Computed values

r2SCAN+rVV10 run on SnThCl6 (P-31c) finished: mean Bader charge on thorium atoms = 2.63 e, mean Bader charge on tin atoms = 1.40 e, mean Bader charge on chlorine atoms = -0.67 e
DFT (r2SCAN) run on Ru5CrHf6 (Immm) finished: calculated energy band gap = 0.0 eV
DFT (r2SCAN) run on Al_Si substitutional impurity at the NiSi2(111)∥Si(111) interface, type-B orientation, 1.95·10¹⁴ at./cm² (remark: an idealized interface; this method failed its lab check) finished: energy on the substitutional site in the interior of Si relative to the main interface site = 1.51 eV, E(Si site, 6th atomic layer of Si) − E(main interface site) = 1.51 eV, dopant energy on the Si lattice site in the third Si atomic layer from the interface, relative to the primary interface site = 1.47 eV, substitutional impurity energy in the first atomic plane of silicon, referenced to the principal interfacial site = 1.37 eV, energy change on moving the impurity from the main interface site to the Si site in the first atomic layer of NiSi2 = 0.51 eV, relative energy (substituting for Si in atomic layer 3 of NiSi2, vs. main interface site) = 0.00 eV
r2SCAN+rVV10 run on antimony-tellurium-sulfur glass (5 at.% Sb, 22 at.% Te and 73 at.% S) (remark: a learned potential made the glass; this method failed its lab check; its conductivities tend to be low) finished: harmonic (Allen-Feldman) thermal conductivity at 600 K = 0.148 W/(m K)
DFT (r2SCAN) run on Na8Rb3Cs (P3m1) finished: 5p-projected electron count per Cs site in the occupied bands = 6.0, normalized first moment of the occupied Cs 5p projected density of states about EF = -10.80 eV, 4p-projected electron count per Rb site in the occupied bands = 6.0, normalized first moment of the occupied Rb 4p projected density of states about EF = -13.36 eV
a learned potential run on La15.1Si14.7Sc11O40.9N18.4 glass finished: dens. = 4.620 g/cc, number density n = 71.121 atoms/nm³, cation coordination number (average) = 5.592
DFT (PBEsol) run on Ge9Si5 (Cm), neutral V(Si) defect (site 1 of 5), Si-rich limit, 42-atom supercell finished: energy of formation = 2.5 eV
r2SCAN+D3(BJ)-ATM run on Be2RaP2 (I4/mmm), (1 0 0) surface, film 11.3 angstroms in thickness finished: E_surf = 0.9 J m-2
DFT (r2SCAN) run on Fe4ZrAs2 (P42/mnm) finished: 4d-projected electron count per Zr site in the occupied bands = 3.3, normalized first moment of the occupied Zr 4d projected density of states about EF = -2.81 eV, 3d-projected electron count per Fe site in the occupied bands = 6.8, normalized first moment of the occupied Fe 3d projected density of states about EF = -2.78 eV, 4s-projected electron count per As site in the occupied bands = 1.6, normalized first moment of the occupied As 4s projected density of states about EF = -12.86 eV
DFT (r2SCAN) run on Ca3Mg7Ag2 (R-3m) finished: volume per atom = 26 Å³/atom
r2SCAN+rVV10 run on Cd2Tl5Cl12 (C2/m) finished: magnetization = 0.022 T, P(EF) = -65 %
PBEsol+DMFT run on Ni2RhFe (I4/mmm), neutral V(Rh) defect, cell size N_atoms = 36 finished: maximum dynamically screened moment of a d shell in the paramagnetic state = 2.663 μB, maximum short-time (τ = 0) d-shell moment = 2.855 μB
r2SCAN+rVV10 run on beta-Al2Te3 (P21/c) finished: m*_DOS,h = 3.0 m0, effective DOS Nv (T = 300 K) = 1.3e+20 cm⁻³, splitting of the top two valence bands = 0.00 eV
hybrid DFT (HSE06) run on Cd3MnS3Se (Amm2), +2% biaxial strain in the (001) plane finished: calculated energy band gap = 1.8 eV
hybrid DFT (HSE06) run on Tl2HgMnBr6 (P-1) finished: calculated smallest direct band-gap energy Eg,dir = 2.05 eV, calculated Eg^SOC = 2.04 eV
DFT (r2SCAN) run on Ga4Sr3O9 (P-1) finished: percent change in lattice parameter a per 1% change in volume = 0.38, percent change in lattice parameter b per 1% change in volume = 0.31, per cent change in c-axis length for a unit-cell volume change of 1 per cent = 0.31
r2SCAN+rVV10 run on BaO6 (C2/m) finished: heat of formation = -0.8 eV/atom
hybrid DFT (HSE06) run on MnFr3Br5 (I4/mcm) finished: magnitude of the largest Mn magnetic moment within atomic spheres = 4.41 μB
DFT (r2SCAN) run on AgPd5Mg4 (P4/mmm) finished: Pd 4d projected DOS at the Fermi level (states/eV per Pd atom) = 0.15, Ag 4d projected DOS at the Fermi level (states/eV per Ag atom) = 0.041
DFT (r2SCAN) run on BiSO4F (C2/m) finished: splitting of the top two valence bands = 0.14 eV
hybrid DFT (HSE06) run on Rb2TcBr2Cl4 (I4/mmm) finished: calculated smallest direct band-gap energy Eg,dir = 3.09 eV
r2SCAN+rVV10 run on Ti2AsSe6 (C2/m) finished: volume per atom = 23 Å³/atom
DFT (r2SCAN) run on KPuO2(CO3) (P63/mmc) finished: constant-volume specific heat capacity at 298 K = 0.373 J/g·K
DFT (r2SCAN) run on Ni3La3Si7 (Amm2), (0 1 1) surface, Si termination above Ni, Si, La, Si and Si and, on the other side, La termination above Si, Ni, Si, La, Si and Ni finished: average surface energy = 1.40 J m-2, isotropic part of the mean tensile surface stress = 1.7 N/m
PET-MAD-S 1.6 (machine-learned potential) run on Pt5Ta (Cmmm), 4 GPa (remark: without LO-TO splitting) finished: highest-frequency Γ mode without LO–TO splitting = 181 1/cm
DFT (PBEsol) run on Sn4Ni3 (C2/m) finished: volume per atom = 17 Å³/atom; vs measured: volume 17.86 Å³/atom (diffraction)
r2SCAN+U+rVV10 run on VInYCl6 (P-31c) finished: conduction-band effective mass = 2.60 m0
r2SCAN+rVV10 run on ZrPoS (P3m1) finished: real dielectric function ε1(633 nm) = 3.9, imaginary part of the dielectric constant at a wavelength of 633 nm = 6.6
DFT (r2SCAN) run on La2Pd3SnGe4 (P-4m2) finished: 4p-projected electron count per Ge site in the occupied bands = 2.8, normalized first moment of the occupied Ge 4p projected density of states about EF = -3.33 eV
hybrid DFT (HSE06) run on La7Sc8ThO24 (Pm) finished: volume per atom = 13 Å³/atom
DFT (r2SCAN) run on Mg5I2O12 (P1) finished: electron effective mass at 3° from [1−11] = 0.55 m0, electron effective mass at 29° from [10−1] = 0.61 m0, electron effective mass at 26° from [011] = 0.62 m0
hybrid DFT (HSE06) run on InGaAl2O6 (C2/c), (001) surface, 5.2 Å film finished: surface electron affinity = 4.6 eV